Calculated properties

When K2TaSbO6 (Fm-3m) is calculated with r²SCAN, the volume per atom is 12.6 A^3/atom. When CuVO3 (C2/c) is calculated with HSE06, the volume per atom is 12.5 A^3/atom. We ran r²SCAN on ThTi6N2 (C2/m) and found that its volume per atom is 16.1 A^3/atom. When NaCuIn2S4 (I-4) is calculated with HSE06, the volume per atom is 24.0 A^3/atom. When Sc5MgIr4 (P4/mmm) is calculated with r²SCAN, the volume per atom is 17.9 A^3/atom. When CsS (P-6m2) is calculated with PET-MAD-S 1.6 (machine-learned potential), the volume per atom is 38.8 A^3/atom. Measurements on CsS (Immm) find a volume of 43.97 Å³/atom (diffraction). When franklinite (ZnFe2O4) is calculated with HSE06, the volume per atom is 10.8 A^3/atom. Measurements on it find a volume of 10.74 Å³/atom (diffraction). When Cu3Ag3Sn2Sb2 (Pm) is calculated with PET-OMat-S (machine-learned potential), the volume per atom is 20.0 A^3/atom.